Formula & Symmetry & Case & expt. & Method & Result \\
\hline
TiKS$_2$ & P-3m1 & - & - & r2SCAN & lowest optical-branch frequency at the BZ center (negative for an imaginary mode) 111.7 1/cm \\
rutile SnO2 & P42/mnm & +1.6% uniaxial strain along [001] & - & MACE-MPA-0 (machine-learned potential) & lowest optical-branch frequency at the BZ center (negative for an imaginary mode) 114.7 1/cm \\
MgSnO$_3$ (magnesium metastannate) & R32 & - & - & MACE-MPA-0+D3(BJ) (machine-learned potential) & lowest optical-branch frequency at the BZ center (negative for an imaginary mode) 189.6 1/cm \\
L12 Ga$_3$Sc & - & - & - & PBEsol & lowest optical-branch frequency at the BZ center (negative for an imaginary mode) 132.5 1/cm; electronic mean free path ℓ at 300 K 8.304 nm \\
HgGaO2 & P63/mmc & - & - & PET-MAD-S 1.6 (machine-learned potential) & lowest optical-branch frequency at the BZ center (negative for an imaginary mode) -135.2 1/cm \\
Zn$_2$MgO$_3$ & I-4m2 & - & - & PBEsol & lowest optical-branch frequency at the BZ center (negative for an imaginary mode) 113.0 1/cm; lattice thermal conductivity at 300 K, averaged over x, y and z 31.02 W/m-K; κ$_{ph}$(300 K) perpendicular to the c axis 34.42 W/m-K; isotropic average of the lattice thermal conductivity tensor at 300 K in the absence of isotopic disorder 33.42 W/m-K \\
L10 CuAu & - & +1.5% (001) biaxial strain & - & EAM (force field) & lowest optical-branch frequency at the BZ center (negative for an imaginary mode) 147.6 1/cm \\
HfGeO$_4$ (hafnium germanate) & P4/nbm & - & - & SevenNet-0 (machine-learned potential) & lowest optical-branch frequency at the BZ center (negative for an imaginary mode) 115.0 1/cm \\
CaC$_2$ (calcium carbide) & I4/mmm & +2.4% (100) biaxial strain & - & PET-OMAD-S (machine-learned potential) & lowest optical-branch frequency at the BZ center (negative for an imaginary mode) 216.0 1/cm \\
AlSc$_2$N$_3$ & P-3m1 & +3% (10-10) biaxial strain & - & PBEsol & lowest optical-branch frequency at the BZ center (negative for an imaginary mode) 145.1 1/cm; lattice thermal conductivity at 300 K, averaged over x, y and z 11.04 W/m-K; κ$_{ph}$(300 K) perpendicular to the c axis 11.47 W/m-K; lattice thermal conductivity in the c direction at 300 K 10.19 W/m-K; isotropic average of the lattice thermal conductivity tensor at 300 K in the absence of isotopic disorder 11.05 W/m-K \\
gallium-I & - & - & - & PBE & lowest optical-branch frequency at the BZ center (negative for an imaginary mode) 68.95 1/cm \\
fluorite calcium fluoride & - & -3% (001) biaxial strain & unstrained CaF2 (Fm-3m): thermal conductivity 9.71 W/(m K) (298 K); unstrained CaF2 (fluorite, Fm-3m): thermal conductivity 9.71 W/(m K) & PBEsol & lowest optical-branch frequency at the BZ center (negative for an imaginary mode) 279.4 1/cm; lattice thermal conductivity at 300 K, averaged over x, y and z 13.20 W/m-K; κ$_{ph}$(300 K) perpendicular to the c axis 13.30 W/m-K; lattice thermal conductivity in the c direction at 300 K 12.97 W/m-K; isotropic average of the lattice thermal conductivity tensor at 300 K in the absence of isotopic disorder 13.29 W/m-K \\
PdCuSnSb & P3m1 & - & - & PET-MAD-S 1.6 (machine-learned potential) & lowest optical-branch frequency at the BZ center (negative for an imaginary mode) 100.1 1/cm \\
VTaC$_2$ & P-3m1 & - & - & PBEsol & lowest optical-branch frequency at the BZ center (negative for an imaginary mode) 118.0 1/cm; phonon resistivity ρ$_{ph}$ perpendicular to c at T = 300 K 38.79 μΩ·cm; e-ph resistivity at 300 K (I ∥ c) 21.92 μΩ·cm; electron-phonon mass enhancement parameter λ 0.558; electronic mean free path ℓ at 300 K 3.463 nm \\
defect chalcopyrite cadmium aluminum selenide & - & - & - & PBEsol & lowest optical-branch frequency at the BZ center (negative for an imaginary mode) 64.78 1/cm; lattice thermal conductivity at 300 K, averaged over x, y and z 4.442 W/m-K; κ$_{ph}$(300 K) perpendicular to the c axis 4.357 W/m-K; lattice thermal conductivity in the c direction at 300 K 4.613 W/m-K; isotropic average of the lattice thermal conductivity tensor at 300 K in the absence of isotopic disorder 4.530 W/m-K \\
B2 ZnY & Pm-3m & [001] axis strained uniaxially by -3% & - & r2SCAN & lowest optical-branch frequency at the BZ center (negative for an imaginary mode) 149.9 1/cm \\
fluorite cadmium fluoride & - & external pressure of 6 GPa & CdF2 (Fm-3m) at ambient pressure: thermal conductivity 4.3 W/(m K) (300 K) & PBEsol & lowest optical-branch frequency at the BZ center (negative for an imaginary mode) 256.1 1/cm; lattice thermal conductivity at 300 K, averaged over x, y and z 7.455 W/m-K; isotropic average of the lattice thermal conductivity tensor at 300 K in the absence of isotopic disorder 7.498 W/m-K \\
In$_2$PSb & P-4m2 & - & - & PBE+D3 & lowest optical-branch frequency at the BZ center (negative for an imaginary mode) 45.96 1/cm \\
Ti$_2$ZrPb$_3$O$_9$ & P4/mmm & - & - & MACE-MPA-0 (machine-learned potential) & lowest optical-branch frequency at the BZ center (negative for an imaginary mode) -211.4 1/cm \\
ZnCa$_2$P$_2$ & I4/mmm & - & - & PET-OMat-S (machine-learned potential) & lowest optical-branch frequency at the BZ center (negative for an imaginary mode) 65.70 1/cm \\
SrGaSnH & P3m1 & +1.6% biaxial strain in the (0001) plane & - & PBEsol & lowest optical-branch frequency at the BZ center (negative for an imaginary mode) 103.0 1/cm \\
LiI & Fm-3m & +2% uniaxial strain along [001], other dimensions held & - & MACE-MPA-0 (machine-learned potential) & lowest optical-branch frequency at the BZ center (negative for an imaginary mode) -28.25 1/cm \\
AlScYN$_3$ & P3m1 & - & - & PBEsol & lowest optical-branch frequency at the BZ center (negative for an imaginary mode) 146.6 1/cm \\
Sn$_2$CuAg & Pmm2 & - & - & PBEsol & lowest optical-branch frequency at the BZ center (negative for an imaginary mode) 35.99 1/cm \\
rhombohedral BTO & R3m & - & BaTiO3 (P4mm): thermal conductivity 3 W/(m K) (ceramic), thermal conductivity 5.5 W/(m K) (in the basal plane, 300 K, steady state), thermal conductivity 2.6 W/(m K) (single crystal, along c, 295 K, frequency-domain thermoreflectance) & PBEsol & lowest optical-branch frequency at the BZ center (negative for an imaginary mode) 168.9 1/cm; lattice thermal conductivity at 300 K, averaged over x, y and z 5.512 W/m-K; κ$_{ph}$(300 K) perpendicular to the c axis 5.759 W/m-K; lattice thermal conductivity in the c direction at 300 K 5.019 W/m-K; isotropic average of the lattice thermal conductivity tensor at 300 K in the absence of isotopic disorder 5.533 W/m-K \\
SiTiN$_2$ & P4/nmm & - & - & PET-MAD-S 1.6 (machine-learned potential) & lowest optical-branch frequency at the BZ center (negative for an imaginary mode) -229.8 1/cm \\
CdTi$_2$ & I4/mmm & +1.6% biaxial (001) strain at constant perpendicular cell length & - & PBEsol & lowest optical-branch frequency at the BZ center (negative for an imaginary mode) 103.5 1/cm; phonon resistivity ρ$_{ph}$ perpendicular to c at T = 300 K 44.63 μΩ·cm; e-ph resistivity at 300 K (I ∥ c) 42.92 μΩ·cm; electron-phonon mass enhancement parameter λ 0.460; electronic mean free path ℓ at 300 K 6.208 nm \\
half-Heusler NiLuSb & - & - & - & LDA & lowest optical-branch frequency at the BZ center (negative for an imaginary mode) 167.1 1/cm \\
fluorite-type lutetium dihydride & - & +2.25% (001) biaxial strain & - & vdW-DF-cx & lowest optical-branch frequency at the BZ center (negative for an imaginary mode) 949.1 1/cm \\
CuAl & P6$_3$/mmc & - & - & PBEsol & lowest optical-branch frequency at the BZ center (negative for an imaginary mode) 159.4 1/cm \\
GaInAs$_2$ & P3m1 & - & - & PBEsol+D3(BJ) & lowest optical-branch frequency at the BZ center (negative for an imaginary mode) 41.03 1/cm \\
AlGa$_2$NP$_2$ & Imm2 & - & - & PBEsol & lowest optical-branch frequency at the BZ center (negative for an imaginary mode) 88.56 1/cm; lattice thermal conductivity at 300 K, averaged over x, y and z 27.34 W/m-K; isotropic average of the lattice thermal conductivity tensor at 300 K in the absence of isotopic disorder 27.96 W/m-K \\